Calculations on double perovskite NaLaMgTeO₆ with r2SCAN (remark: has imaginary modes; without LO-TO splitting) yield a highest zone-center phonon of 811 cm⁻¹. With HSE06, we obtain for L21 Fe2MnGa [Fm-3m] (remark: not the ground state; doubtful; without LO-TO splitting) a highest zone-center phonon of 189 cm⁻¹. Calculations on the Co-Pd-Al compound Co₂PdAl₃ [P4/mmm] with MACE-MPA-0 (machine-learned potential) (remark: without LO-TO splitting) yield a highest zone-center phonon of 347 cm⁻¹. Calculations on HfSn3S4Se4 [P3m1] with r²SCAN+D3(BJ) (remark: without LO-TO splitting) yield a highest zone-center phonon of 328 cm⁻¹. Calculations on SiSe₂ [I4̄2d] (+2.4% (001) biaxial strain) with r2SCAN (remark: without LO-TO splitting) yield a highest zone-center phonon of 448 cm⁻¹. When unstrained SiSe2 (bulk chain structure of edge-sharing tetrahedra, Ibam) is measured, the highest zone-centre phonon is 515 cm⁻¹ (Raman). With r2SCAN, we obtain for Cd2GaPN4 [Pmn21] (remark: without LO-TO splitting) a highest zone-center phonon of 935 cm⁻¹. With r2SCAN, we obtain for Cd₅Se₃Te₂ [Imm2] (-0.8% (010) biaxial strain) (remark: without LO-TO splitting) a highest zone-center phonon of 190 cm⁻¹. Calculations on PdAu7 [Fm-3m] with PBEsol (remark: without LO-TO splitting) yield a highest zone-center phonon of 168 cm⁻¹.